MgCrV(PO4)2(OH)2 (P-1) by r²SCAN+U -> nearest-neighbour bond length d(H–O) 0.98 Å, nearest-neighbour bond length d(P–O) 1.52 Å, nearest-neighbour bond length d(Cr–O) 1.97 Å, nearest-neighbour bond length d(V–O) 1.98 Å, nearest-neighbour bond length d(Mg–O) 2.02 Å
Cu2TiSTe2 (No. 12) by DFT (PBEsol) -> lowest zone-center optical phonon frequency (negative if imaginary) 41.00 cm⁻¹
Pt2AgAu5 (No. 139), -3% uniaxial strain along [110], other dimensions held by DFT (PBEsol) (remark: without LO-TO splitting) -> highest phonon wavenumber at q = 0 (without LO–TO splitting) 193 cm⁻¹
La3GaGe (No. 59) by r2SCAN meta-GGA -> ρλ product along the least favorable axis 75.1 ×10⁻¹⁶ Ω m²
pyrochlore Lu2Ru2O7, (100)-oriented surface, terminated by a half layer of Lu2Ru2 over O by r2SCAN meta-GGA -> site-projected magnetic moment of the outermost Ru atoms 0.00 μB
TiAlN2(001) [rock salt (100)]/TaS3(10-2) by r²SCAN+rVV10 -> work of separation 0.96 J m⁻², shortest interatomic distance across the interface 2.38 Å, Φ(TiAlN2) − Φ(TaS3) -2.92 eV
Cs2Rh3S4 (Fmmm) by r²SCAN+rVV10 -> energy above the convex hull 0.0 meV atom⁻¹, E_coh 4.33 eV atom⁻¹, ρ 5.16 g cm⁻³
K2NaInBr4 (No. 10) by r²SCAN+rVV10 -> effective mass of electrons 0.63 m_e
MoZn7 (No. 225) by r2SCAN meta-GGA -> n(Mo 4d) per atom summed over filled states 6.4, mean energy of the filled molybdenum 4d states measured from the Fermi level -1.85 eV, n(Zn 3d) per atom summed over filled states 10, mean energy of the filled zinc 3d states measured from the Fermi level -7.66 eV
bulk Janus 3R-molybdenum sulfide selenide by HSE06 + SOC -> equilibrium electron-hole pair density of the undoped crystal at 900 K 4e+16 cm⁻³
Ruddlesden-Popper SrSm2Al2O7 by r2SCAN meta-GGA (remark: 4f levels left out) -> ∂Eg/∂p -6.9 meV/GPa, theoretical volumetric deformation potential of the energy gap 1.30 eV, theoretical rate of change of the minimum vertical gap with the natural logarithm of volume 1.41 eV, bulk modulus B 189 GPa; vs experiment: bulk modulus 159.8 GPa (polycrystal, sound velocity)
Tl2TeO2F4 (No. 12) by r²SCAN+rVV10 -> O quadrupolar coupling constant CQ (absolute value) 10.5 MHz, highest pure quadrupole resonance frequency of oxygen 3.14 MHz, electric field gradient Vzz at F 14.6 ×10²¹ V/m², EFG asymmetry (F) 0.21